Computed values

## C18H12Cl3OP [P-1, no. 2]
r2SCAN+rVV10 results
m_h* (3° from b): 2.6 m_0
valence-band hole effective mass at an angle of 8° to the reciprocal axis a*: 36 m_0

## K2CuF8 [C2/m, no. 12]
r2SCAN + SOC results
MAE/V: 0.11 MJ/m³
magnetocrystalline anisotropy (MCA): 0.11 meV per magnetic atom
total spin magnetisation (μ₀M_spin): 0.07 T

## Ti2MoS4Se2 [P-6m2]
r2SCAN+D3(BJ) results
E_f: -1.19 eV/atom

## Be2SnSiP4 [I-4]
PET-OMat-S (machine-learned potential) results
elastic tensor component C44: 72.03 GPa
VRH Poisson's ratio: 0.213
polycrystalline longitudinal elastic wave velocity v_l: 6.981 km s⁻¹
polycrystalline transverse sound velocity: 4.215 km s⁻¹
Debye temperature Θ_D from the average sound velocity: 525.2 K

## Zr6CuAl2 [P-62m, no. 189]
r²SCAN results
4d-projected local density of states at the Fermi level per eV per zirconium atom: 1.13
3d-projected local density of states at the Fermi level per eV per copper atom: 0.14
3p-projected local density of states at the Fermi level per eV per aluminum atom: 0.45

## C10H5BrF6O3S [P-1]
HSE06 results
calculated bandgap: 3.94 eV

## ZrTa2Ga [Cmcm]
r²SCAN results
average volume of zirconium atoms by Bader partitioning: 16.7 Å3
average volume of tantalum atoms by Bader partitioning: 18.0 Å3
average volume of gallium atoms by Bader partitioning: 22.3 Å3

## Sr2HfVC2N2 [P6_3/mmc, no. 194], double counting: fixed, bands: r2scan, kelvin: 600
r2SCAN+DMFT at 600 K with a fixed double counting results
DMFT magnetic-ion character of the band-edge states (lesser of the two edge values, 0 if there is no gap or a broad band defines it): 0.00 %

## Ba3SiS5 [Pnma, no. 62]
r2SCAN+rVV10 results
average on-site IFC (Ba): 68 N/m
average on-site IFC (Si): 330 N/m
average on-site IFC (S): 118 N/m

## RbScO2 [P6_3/mmc, no. 194]
r²SCAN results
E_f: -2.94 eV/atom

## Sn3Ge [P-4m2], (100) surface, ending in half a plane of SnGe over 2 Sn
r²SCAN results
specific surface energy: 0.85 J m-2

## Li3TaSe2Te2 [Cmm2, no. 35], -0.75% uniaxial strain parallel to [010]
r²SCAN results
atomic volume: 33.4 Å3/atom

## NiSn2Te2F2 [P-4m2]
r²SCAN results
main component V_zz of the EFG tensor at Ni: 2.90 ×10²¹ V/m²
EFG asymmetry (Ni): 0.00
absolute value of eQV_zz/h at the nickel nucleus: 11.4 MHz
frequency of the uppermost Ni NQR line: 5.68 MHz
main component V_zz of the EFG tensor at Sn: 6.66 ×10²¹ V/m²
EFG asymmetry (Sn): 0.44

## ordered Hg0.5Cd0.25Zn0.25S [I-42m, no. 121], indium incorporated on the cadmium sublattice
DD-RSH-CAM results
(+/0) thermodynamic transition level above the valence band edge: 1.73 eV
donor ionization energy (+/0): 0.00 eV

## NbMo7 [R-3m, no. 166], neutral molybdenum vacancy (site 3 of 3), Mo-rich limit, 32-atom supercell
r2SCAN+SOC results
remark: doubtful: it includes the strain energy of another functional's geometry
defect formation energy: 3.64 eV

## EuP6N12H4 [Fmm2, no. 42]
r²SCAN results
N 2p orbital occupancy per atom: 3.8
N 2p-band center vs. VBM (occupied states): -6.93 eV
H 1s orbital occupancy per atom: 0.2
H 1s-band center vs. VBM (occupied states): -10.12 eV

## Ta3Nb4Zn [P4/mmm, no. 123]
r²SCAN results
reflectivity at 450 nm: 50 %
reflectivity at 550 nm: 59 %
reflectivity at 633 nm: 62 %
reflectivity at 650 nm: 63 %

## NASICON-type CsHf2(PO4)3, for T = 600 K
r²SCAN results
frequency at 50% cumulative lattice thermal conductivity for 100 nm grains: 64 1/cm
frequency at 90% cumulative lattice thermal conductivity for 100 nm grains: 202 1/cm

## RuCoAl2 [P4/mmm, no. 123]
r2SCAN+rVV10 results
N(E) within ~0.4 eV of E_F: 0.597 states/eV per atom

## La4SbPSe2 [P2/m, no. 10]
r2SCAN+rVV10 results
E_f: -1.99 eV/atom

## half-Heusler MnPdSb
r2SCAN + SOC results
orbital moment per Mn atom (M ∥ a): 0.014 Bohr magnetons
orbital moment per Pd atom (M ∥ a): 0.004 Bohr magnetons

## Cu3Rh3S8 [R-3m, no. 166]
r²SCAN results
absorptive part ε_2 of the interband dielectric function averaged from 800 to 2500 nm: 15

## r-BN, +2% biaxial strain parallel to (0001), zero out-of-plane strain
r2SCAN+rVV10 results
calculated bandgap: 4.49 eV
observed: unstrained BN (3-layer polytype, R3m): optical gap 5.95 eV (8 K, micro-photoluminescence)

## BaOsGeO6 [P312, no. 149]
SevenNet-l3i5 (machine-learned potential) results
elastic tensor component C44: 31.49 GPa
VRH Poisson's ratio: 0.337
polycrystalline longitudinal elastic wave velocity v_l: 4.682 km s⁻¹
polycrystalline transverse sound velocity: 2.321 km s⁻¹
Debye temperature Θ_D from the average sound velocity: 315.1 K

## Ca4Fe9O17 [C2, no. 5]
r²SCAN results
atomic volume: 11.6 Å3/atom

## CeCr3(BO3)4 [R32, no. 155]
HSE06 results
max. abs. magnetic moment per Cr atom (within atomic spheres): 2.45 Bohr magnetons
max. abs. magnetic moment per Ce atom (within atomic spheres): 0.95 Bohr magnetons

## K4ZnPu3O12 [Im-3m, no. 229]
r2SCAN+U results
E_f: -2.39 eV/atom

## cristobalite-like GeSe2 [I-42d, no. 122], selenium-on-germanium antisite defect
HSE06 results
(2+/0) thermodynamic transition level above the valence band edge: 0.67 eV
(2+/0) thermodynamic transition level below the conduction band edge: 1.79 eV
acceptor ionization energy (0/-): 1.59 eV
(0/-) thermodynamic transition level below the conduction band edge: 0.87 eV
(-/2-) thermodynamic transition level above the valence band edge: 1.93 eV
(-/2-) thermodynamic transition level below the conduction band edge: 0.53 eV

## BaCuZnAs2 [I-4m2, no. 119]
r²SCAN results
N(E) within ~0.2 eV of E_F: 0.406 states/eV per atom
isotropically averaged Drude plasma energy: 3.576 eV
basal-plane Drude plasma energy ħω_p: 3.761 eV
intraband plasma energy for polarisation parallel to the c axis: 3.175 eV
direction-averaged resistivity scaling figure of merit (ρ_0λ): 20.69 10⁻¹⁶ Ω m²
(ρλ)_ab: 18.56 10⁻¹⁶ Ω m²

## cubic Sb2O3
r2SCAN+rVV10 results
main component V_zz of the EFG tensor at Sb: -38.8 ×10²¹ V/m²
EFG asymmetry (Sb): 0.00
absolute value of eQV_zz/h at the antimony nucleus: 509 MHz
frequency of the uppermost Sb NQR line: 153 MHz
main component V_zz of the EFG tensor at O: 9.92 ×10²¹ V/m²
EFG asymmetry (O): 0.73

## CoAg7 [Fmmm, no. 69]
PBEsol results
atomic volume: 15.9 Å3/atom

## ordered MgTe0.5Se0.5 [Cm, no. 8], fluorine incorporated on the selenium sublattice, Wyck. 2a, frac. coords. 0.93 0 0.29, most defect-favoring growth limit
r2SCAN+rVV10 with HSE06 band edges results
formation energy with the Fermi level at midgap: 1.17 eV